Computed values

1. trigonal PuMnCsF6 [#149]: r2SCAN+U quadrupole coupling size (Mn) 6.47 MHz, highest NQR line (Mn) 1.85 MHz, field gradient Vzz (F) 2.76 ×10²¹ V/m², field gradient's asymmetry (F) 0.72
2. monoclinic SnTiZr2O8 [#3], hole carriers: r2SCAN + spin-orbit coupling highest power factor over relaxation time (300 K) 18 ×10¹⁰ W/(m K² s), highest power factor over relaxation time (600 K) 29 ×10¹⁰ W/(m K² s), highest power factor over relaxation time (900 K) 32 ×10¹⁰ W/(m K² s)
3. tetragonal RuMo2Ti2 [#139]: DFT-LDA density of states within about 0.2 eV of the Fermi level 0.480 states/eV per atom
4. ZrSb [P213], (210) surface: r2SCAN+rVV10 surface energy 1.47 J/m2
5. orthorhombic Sr4SSe3 [#65]: PBEsol+D3(BJ) (remark: doubtful: it includes the strain energy of another functional's geometry) formation energy -2.16 eV/atom
6. trigonal VTi2SSe5 [#156]: HSE06+D3(BJ) (remark: doubtful: the run may have ended in a false, metastable or unconverged electronic or spin state) net magnetic moment 0.12 μB/atom
7. YPd3Sn2 [P63/mmc]: DFT (r2SCAN) reflectance (450 nm) 43 %, reflectance (550 nm) 50 %, reflectance (633 nm) 54 %, reflectance (650 nm) 55 %
8. Rb3PbPu3Se8 [R-3m]: r2SCAN+rVV10 net magnetic moment 0.87 μB/atom
9. Mg2AgAu3 [C2/m]: DFT (r2SCAN) field gradient Vzz (Ag) -5.74 ×10²¹ V/m², field gradient's asymmetry (Ag) 0.30
10. orthorhombic Re2U [#63], biaxially strained by +3% in the (001) plane: HSE12s density of states within about 0.4 eV of the Fermi level 0.810 states/eV per atom
11. orthorhombic FeO (iron(II) oxide) [#36], at the lattice parameters of MnO: DFT-LDA density of states within about 0.4 eV of the Fermi level 1.336 states/eV per atom, largest spin moment on one atom 3.039 μB; vs experiment: FeO (Fm-3m): ordered moment 4.03 μB (for Fe, for the composition Fe₀.₉₉O, at 8 K, by neutron diffraction, on a powder)
12. orthorhombic PtU [#63]: hybrid DFT (HSE06) (remark: doubtful: this method may have relaxed the cell to another structure than the given one) net magnetic moment 0.66 μB/atom; vs experiment: saturation moment per atom 0.113 μB (CrB type)
13. rhombohedral Pt3Te2 [#155]: DFT (r2SCAN) plasma energy (a) 3.8 eV, plasma energy (c) 3.8 eV
14. monoclinic Hg3CdF8 [#6]: PBEsol+D3(BJ) (remark: doubtful) hole mass (harmonic mean over directions) 6.668 m_e
15. cubic WTeS [#216]: DFT (r2SCAN) electrons per atom (filled shells, S 3p) 4.3, band centre from the Fermi level (filled shells, S 3p) -4.41 eV
16. CsGa2Bi2 [I4/mmm]: r2SCAN+rVV10 electrons per atom (filled shells, Cs 5p) 6.0, band centre from the Fermi level (filled shells, Cs 5p) -10.05 eV, electrons per atom (filled shells, Ga 4s) 1.3, band centre from the Fermi level (filled shells, Ga 4s) -5.76 eV, electrons per atom (filled shells, Ga 4p) 1.8, electrons per atom (filled shells, Bi 6s) 1.7